Q: What does LDA give for orthorhombic CN6O (No. 62) (3 GPa)?
A: The calculated Eg (direct) is 3.284 eV.

Task: estimate the HSE06 result for Ba2CaS3 (Immm).
Answer: calculated Eg (direct) 3.276 eV

Q: What does HSE06 give for ReAlGe (P4/nmm)?
A: The calculated Eg (direct) is 1.478 eV.

Task: estimate the rev-vdW-DF2 result for wakefieldite (YVO4) (3 GPa).
Answer: calculated Eg (direct) 2.896 eV
As measured, YVO4 (zircon, I41/amd) at ambient pressure has a band gap of 3.8 eV (single crystal, optical absorption and reflectance).

Q: What does sX-LDA give for orthorhombic Th4N2Sb2SO (No. 21)?
A: The calculated Eg (direct) is 0.463 eV and the median optical transition energy E_med is 3.018 eV.

Q: What does LDA give for BaAsH (R3m)?
A: The calculated Eg (direct) is 0.858 eV.

Task: estimate the evGW@r²SCAN result for tetragonal aluminum phosphide AlP (No. 136) (under uniaxial strain of +3% in the [001] direction, other dimensions fixed).
Answer: calculated Eg (direct) 2.519 eV
Experimentally, unstrained AlP (zincblende, F-43m) has a smallest direct gap of 3.63 eV (at zone centre, extrapolated to 0 K).

Q: What does sX-LDA give for zircon-type LuPO4 (No. 141) (under uniaxial strain of +1.5% in the [001] direction)?
A: The calculated Eg (direct) is 7.650 eV.
Measurements on unstrained LuPO4 (I41/amd) find an optical gap of 8.6 eV (host exciton creation energy).

Task: estimate the HSE06 result for rhombohedral zinc indium aluminum selenide Zn3InAlSe6 (No. 146) ((0001)-plane biaxial strain: +3%, cell clamped out of plane).
Answer: calculated Eg (direct) 2.121 eV, median optical transition energy E_med 6.306 eV, strain energy Es 12.34 meV/atom and mean in-plane normal stress in the tension-positive convention 2.612 GPa

Q: What does HSE06 give for triclinic InSO3H (No. 2) (lattice fixed to that of InSeO3H)?
A: The calculated Eg (direct) is 2.666 eV and the median optical transition energy E_med is 9.003 eV.

Q: What does rMGGAC give for trigonal Ga3AlAs2Sb2 (No. 156)?
A: The calculated Eg (direct) is 0.619 eV.

Task: estimate the r²SCAN+D3(BJ) result for tetragonal BiInO2S (No. 99) (lattice fixed to that of BiGaO2S).
Answer: calculated Eg (direct) 3.572 eV

Task: estimate the DD-r²SCANH result for C3H9ISn (P21/m).
Answer: calculated Eg (direct) 6.803 eV

Task: estimate the r²SCAN0 result for Cs6OSe2 (P-3m1).
Answer: calculated Eg (direct) 3.763 eV

Task: estimate the HISS result for CdO (Fm-3m) (+1.2% biaxial strain in the (001) plane) (remark: doubtful).
Answer: calculated Eg (direct) 3.298 eV
When unstrained CdO (rocksalt, Fm-3m) is measured, the smallest direct gap is 2.3 eV (optical band gap).

Task: estimate the HSEsol result for Al2B3N5 (I-4m2) (+2% biaxial strain in the (100) plane).
Answer: calculated Eg (direct) 4.396 eV